DFT results

Q: What does r2SCAN give for A15 V3Ge?
A: The G is 66 GPa.

Measurements on Nb3Sb (Pm-3n) find a band gap of 0 eV (a metal, no gap).
Task: estimate the LAK result for Nb3Sb (Pm-3n).
Answer: calculated E_g 0.0 eV

Q: What does r2SCAN + SOC give for MnMgY2C (P4/mmm, tetragonal)?
A: The magnetocrystalline anisotropy constant is -0.17 MJ/m³.

Q: What does r2SCAN give for SnPt4Sr2Sb3 (P-4m2, tetragonal)?
A: The partial DOS of Sr 4d states at E_F per eV and Sr atom is 0.39, the partial DOS of Pt 5d states at E_F per eV and Pt atom is 0.35, the partial DOS of Sn 5s states at E_F per eV and Sn atom is 0.13, the partial DOS of Sn 5p states at E_F per eV and Sn atom is 0.33, the partial DOS of Sb 5s states at E_F per eV and Sb atom is 0.063 and the partial DOS of Sb 5p states at E_F per eV and Sb atom is 0.46.

Task: estimate the PET-MAD-S 1.6 (machine-learned potential) result for ZrHfCSi (Pmn2_1, orthorhombic).
Answer: lowest zone-center optical phonon frequency (negative if imaginary) 87.84 1/cm

Q: What does HSE06 give for a neutral vacancy on the P sublattice in LaSrPSe (R3m, rhombohedral) (28-atom simulation cell)?
A: The calculated energy separation between the highest filled and lowest empty states is 0.000 eV.

Q: What does r2SCAN give for NiPdGe2 (Pmc2_1, orthorhombic) (cell parameters taken from CoNiGe2)?
A: The λ is 0.230 and the conduction-electron mean free path at room temperature is 14.20 nm.

Task: estimate the r2SCAN result for AgPt3Y2Si4 (P-4m2, tetragonal).
Answer: atomic volume 17 A^3/atom

Task: estimate the r2SCAN result for NbMoFe4 (F-43m).
Answer: unscreened intraband plasma energy 3.26 eV, lowest bulk plasmon energy 9.74 eV, percentage of solar radiation absorbed by an opaque slab 38 %, light transmittance τ_v of a 10 nm layer 13 % and mean imaginary dielectric constant ε₂ due to interband transitions at wavelengths of 800 to 2500 nm 58

Task: estimate the r2SCAN+rVV10 result for ErTlS2 (R-3m, rhombohedral) (300 K).
Answer: intragranular κ_lat along the a axis (grain size 100 nm) 1.9 W/m·K, b-axis κ_ph within one 100 nm crystallite 1.9 W/m·K and lattice thermal conductivity along the c axis within a single 100 nm grain 0.87 W/m·K

Q: What does r2SCAN give for ordered ScAs0.2P0.8 (I4/m, tetragonal)?
A: The single-crystal elastic constant C11 is 209 GPa, the single-crystal elastic constant C12 is 52.1 GPa, the single-crystal elastic constant C13 is 39.0 GPa, the single-crystal elastic constant C33 is 223 GPa, the single-crystal elastic constant C44 is 54.7 GPa and the single-crystal elastic constant C66 is 67.9 GPa.

Measurements on unstrained ZnSe (F-43m) find a density of 5.26 g/cm³ (theoretical density).
Q: What does HSE06 give for zinc(II) selenide (P4_2/mnm, tetragonal) (+1.5% (100) biaxial strain)?
A: The c lattice constant is 4.109 Å, the density ρ is 4.868 g/cm³, the average nearest-neighbor distance is 2.461 Å, the shortest Zn–neighbor distance in the first coordination shell is 2.461 Å, the distance from Zn to its farthest first-shell neighbor is 2.523 Å and the ε_⊥ (normal to the (100) plane) is -1.978 %.

Q: What does HSE06 give for N on O's site in Zn2MoO4(TeO3) (P21) (site 2a at 0.5 0.11 0.73)?
A: The (+3/+2) triple donor level above the valence band is 1.18 eV, the (+3/+2) triple donor level below the conduction band is 3.62 eV, the (0/-1) acceptor level above the valence band is 1.66 eV and the (0/-1) acceptor level below the conduction band is 3.14 eV.

Q: What does r2SCAN+U give for manganese(IV) sulfate (R3, rhombohedral)?
A: The DOS effective mass m_d* of the conduction band is 9.2 m_e, the effective density of states at the conduction band edge at room temperature is 7e+20 cm^-3, the energy separation to the next conduction band of the same spin is 0.00 eV, the E_CBM(opposite spin) − E_CBM is 1.87 eV, the hole effective mass is 9.3 m_e and the valence-band density-of-states effective mass is 9.8 m_e.

Q: What does r2SCAN+rVV10 give for CaNa4Ge2Se6 (C2, monoclinic)?
A: The average Bader charge of Na is 0.86 e, the average Bader charge of Ca is 1.50 e, the average Bader charge of Ge is 0.80 e and the average Bader charge of Se is -1.09 e.

Task: estimate the r2SCAN result for In3Zn2 (P6_3/mmc, hexagonal).
Answer: CIELAB lightness L* 94, CIE a* -1, b* value 0.00 and C* (CIELAB color) 1

Q: What does r2SCAN+rVV10 give for ScMgCsTe3 (Cmcm, orthorhombic)?
A: The atomic volume is 35 A^3/atom.

Q: What does HSE06 give for barium digermanate (Cmce, orthorhombic)?
A: The calculated E_g is 4.0 eV.

Q: What does r2SCAN give for Sc2PdAl (P4/mmm)?
A: The formation energy is -0.7 eV atom⁻¹.

Task: estimate the HSE06 result for NiCo2Si3P6 (C2, monoclinic) (remark: doubtful).
Answer: calculated E_g 0.3 eV

Task: estimate the TASK result for Cd3NaRbO4 (Cm, monoclinic).
Answer: calculated direct–fundamental bandgap difference (TASK) 0.00 eV

Q: What does r2SCAN give for a self-trapped electron polaron in Cu3Tb3Sb4 (I-43d, cubic) (remark: no self-trapped carrier was found)?
A: The polaron self-trapping energy is 0.00 eV.

Q: What does r2SCAN give for the complex formed by a Mg-for-Ga substitution and a H interstitial in beta-gallium(III) oxide (C2/m, monoclinic)?
A: The (+1/0) donor level above the valence band is -0.08 eV.

Q: What does r2SCAN give for Al2PtRhLa (P4/nmm, tetragonal)?
A: The ε_2 at 0.5 eV excluding the intraband (Drude) term is 58, the ε_2 at 0.75 eV excluding the intraband (Drude) term is 51, the ε_2 at 1 eV excluding the intraband (Drude) term is 46, the ε_2 at 1.25 eV excluding the intraband (Drude) term is 30, the ε_2 at 1.5 eV excluding the intraband (Drude) term is 22 and the ε_2 at 2 eV excluding the intraband (Drude) term is 16.